First-principles data

r²SCAN gives Rb2Li2PtO4 [C2/m] (on the lattice of K2Li2PtO4) an average nearest-neighbor distance ⟨d_NN⟩ of 2.074 Å and an average distance from the Rb site to its 8 nearest neighbors of 2.822 Å.

r²SCAN gives Nb₄CN [C2/m, no. 12] a D_calc of 7.923 g/cm^3, an average nearest-neighbor distance ⟨d_NN⟩ of 2.181 Å, a unit-cell parameter a of 11.23 Å, a unit-cell edge length b of 3.129 Å, a c-axis lattice parameter of 5.419 Å and a β (conventional cell) of 118.9 deg.

r²SCAN gives intermetallic Y₂Cu₄InGa₃ [P4̄m2, no. 115] an ε′(633 nm) of -7.4 and an imaginary relative permittivity (2nk) at 633 nm of 8.3.

r²SCAN gives skutterudite CeOs₄Sb₁₂ an average net Bader charge per Ce atom of 1.56 e, an average net Bader charge per Os atom of -0.71 e and an average net Bader charge per Sb atom of 0.11 e.

r²SCAN predicts that intermetallic ZrPt₅Au₂ [Fmmm, no. 69] has a C_abs/V of a small sphere in water (400–700 nm) of 11 μm²/μm³ and a C_abs/V of a small sphere in water (700–1350 nm) of 3.1 μm²/μm³.

r²SCAN gives Mn6NiRh5 [Immm] a bulk resistivity times mean free path along the axis where the product is largest of 13.5 ×10⁻¹⁶ Ω m² and a degree of spin polarization of the current of 22 %.

r2SCAN+rVV10 predicts that the rubidium erbium magnesium chloride RbErMgCl₆ [P3̄1c, no. 163] has an n-type DOS effective mass of 6.3 mₑ, a conduction-band effective DOS at room temperature of 4e+20 cm⁻³, a splitting between the lowest and second-lowest conduction bands of 0.00 eV, a hole effective mass of 6.6 mₑ, an effective hole mass for density of states calculations of 13 mₑ and an effective density of states in the valence band at room temperature of 1.2e+21 cm⁻³.

r²SCAN gives intermetallic ZrNiRuZn [Pmmm, no. 47] a shear modulus G of 73.2 GPa, an E of 193 GPa, a Poisson's coefficient ν of 0.32, a D_calc of 9.07 g/cm^3, an incompressibility K of 176 GPa and a Ranganathan–Ostoja-Starzewski anisotropy index of 0.61.

r²SCAN gives intermetallic Ba₄PdCu₃ [Pmm2, no. 25] a reflectance at 450 nm of 42 %, a reflectance at 550 nm of 45 %, a reflectance at 633 nm of 51 % and a reflectance at 650 nm of 52 %.

r2SCAN+rVV10 gives RhSiTe₃ [R3̄, no. 148] (at 600 K) a median free path ℓ of the phonons that carry heat of 71 nm, a thermal-conductivity-weighted median phonon group velocity of 2.4 km s⁻¹ and a median τ of heat-carrying phonons of 27 ps.

r2SCAN with HSE06 band edges gives the Sn_{Bi} defect in bismuth tantalum oxide Bi₇Ta₃O₁₈ [P1, no. 1] (site 1a at 0.9 0.7 0.41) a ZPL position for electron capture by a center of charge 0 of 2.31 eV, a lattice relaxation energy for electron capture by the 0 charge state of 0.92 eV, a mean phonon energy E_ph for capture of an electron by the 0 charge state of 55 meV, a lower bound on the Huang–Rhys factor S for electron capture in charge state 0 of 16.5, a classical ΔE_b for nonradiative electron capture at charge 0 of 0.53 eV and an E_em (radiative e⁻ capture, initial charge 0) of 1.39 eV.

r²SCAN predicts that intermetallic Zr₆NbZn₅ [Immm, no. 71] has a bulk modulus B of 112 GPa.

PET-OMat-S (machine-learned potential) predicts that epsilon-Ti₂N (remark: without LO-TO splitting) has a top zone-centre optical mode of 621 cm-1.

When YFe3 (R-3m) is measured, a = 5.133, c = 24.6 Å (PuNi3 type). r2SCAN0 gives intermetallic YFe₃ [R3̄m, no. 166] a unit-cell parameter a of 5.323 Å and a c-axis lattice parameter of 25.089 Å.

r²SCAN gives intermetallic NbPd₆Ag [P4/mmm, no. 123] an ε′(633 nm) of -3.1 and an imaginary relative permittivity (2nk) at 633 nm of 42.

HISS predicts that SnGe₆Si [P3m1, no. 156] has a computed lowest direct band-gap energy E_dir of 0.290 eV.

r²SCAN predicts that intermetallic In₃GaSn₃ [P1̄, no. 2] has a PDOS(E_F) of indium 5s orbitals per eV per atom of In of 0.094, a PDOS(E_F) of indium 5p orbitals per eV per atom of In of 0.35, a PDOS(E_F) of gallium 4s orbitals per eV per atom of Ga of 0.086, a PDOS(E_F) of gallium 4p orbitals per eV per atom of Ga of 0.36, a PDOS(E_F) of tin 5s orbitals per eV per atom of Sn of 0.060 and a PDOS(E_F) of tin 5p orbitals per eV per atom of Sn of 0.42.

r²SCAN gives the gadolinium tungsten oxide Gd₂WO₆ [P2/c, no. 13] (at 300 K) a κ_L along a in a single 100 nm grain of 2.6 W/(m K), an intragrain lattice thermal conductivity along b for a grain size of 100 nm of 3.3 W/(m K) and a single-grain lattice thermal conductivity κ_l (c axis, 100 nm grain) of 2.7 W/(m K).

r²SCAN gives RbMgBO₃ [P2₁3, no. 198] (remark: signs depend on the cell's orientation) an ionic contribution to the clamped EO tensor element r41 of 0.02 pm/V.

r2SCAN+rVV10 gives La₃PS₂ [Immm, no. 71] an ε′(633 nm) of 1.5 and an imaginary relative permittivity (2nk) at 633 nm of 1.3.

r2SCAN+rVV10 predicts that Bi₁₆FeGe₁₆Te₄₇ [P1, no. 1] has a bulk modulus B of 23 GPa.

Experimentally, HgO (yellow, Pnma) has a refractive index of 2.37. AK13 gives the mercury oxide HgO [R3m, no. 160] a 589 nm reflectivity of 19.41 %, a real refractive index (589 nm) of 2.211, an Im(ñ) at 589 nm of 0.815, a real refractive index (193 nm) of 1.361 and an Im(ñ) at 193 nm of 0.660.

r2SCAN+rVV10 gives CrTeSe [P3m1, no. 156] a d_NN(Cr–Se) of 2.47 Å and a d_NN(Cr–Te) of 2.74 Å.

r²SCAN gives WCr2PtC [P4/mmm] (on the lattice of WCr2PtN) a net magnetization of 0.00 μ_B/atom.

Experimentally, Zr2Ir (I4/mcm) has an electron–phonon coupling constant of 0.83 (tetragonal CuAl2 type, by McMillan's formula, specific heat and Tc) and a superconducting temperature of 7.3 K. PBEsol+SOC gives Zr2Ir [I4/mcm] an Eliashberg coupling constant λ of 1.64, a partial λ of the lowest three phonon branches relative to λ_tot of 45 %, a superconducting transition temperature of 14 K, a T_c (anisotropic) of 15 K, a superconducting transition temperature from the McMillan formula of 13 K and a critical temperature T_c estimated with the Allen–Dynes equation of 15 K.

r²SCAN predicts that Zr5Fe4Zn [P4/mmm] has a largest on-site spin moment (sphere-integrated) of 1.62 μB.

In the lab, V2O5 (Pmmn) shows a bulk modulus of 50 GPa. r²SCAN predicts that B-V₂O₅ [C2/c, no. 15] has a dν/dP of the highest-wavenumber mode of 1.8 cm-1/GPa, a γ_i of the highest-frequency mode of 0.22, a lowest Grüneisen parameter among modes from 50 cm-1 upward of -0.01 and a bulk modulus of 123 GPa.

r²SCAN predicts that the titanium niobium silicide Ti₂NbSi [P4₂/n, no. 86] has a bulk modulus B of 145 GPa.

r²SCAN predicts that the strontium rhodium hafnium oxide Sr₂RhHfO₆ [Fm3̄m, no. 225] has a mean Rh spin magnetic moment including the spin polarization it induces of 1 μB.

r2SCAN+rVV10 predicts that TiSeS [R3m] has a net magnetization of 0.00 μ_B/atom.

r2SCAN+SOC predicts that holes in B1 PbSe (remark: The undoped crystal's own electrons and holes change the coefficient by 10 μV/K or more up to 10¹⁸ per cm³ at 300 K, up to 10¹⁹ at 600 K and up to 10²⁰ at 900 K, and the second set's often at heavier doping and lower temperature too. Those values hang on the gap, and on giving electrons and holes the same relaxation time. r2SCAN usually makes a gap too narrow. HSE06 gives these bands a gap of 0.14 eV) has a thermoelectric power (TEP) at 600 K with doping of 1e+18 per cubic centimetre of 28 μV K⁻¹, a thermoelectric power (TEP) at 600 K with doping of 1e+19 per cubic centimetre of 173 μV K⁻¹, a thermoelectric power (TEP) at 600 K with doping of 1e+20 per cubic centimetre of 139 μV K⁻¹ and a thermoelectric power (TEP) at 600 K with doping of 1e+21 per cubic centimetre of 97 μV K⁻¹.

r²SCAN gives intermetallic Y₅InAl₂ [I4/mcm, no. 140] a zz component of the Al electric-field-gradient tensor in its principal axis system of 0.97 ×10²¹ V/m², an Al-site field-gradient asymmetry parameter of 0.53, a magnitude of C_Q(Al) of 3.45 MHz and a highest Al NQR frequency of 0.987 MHz.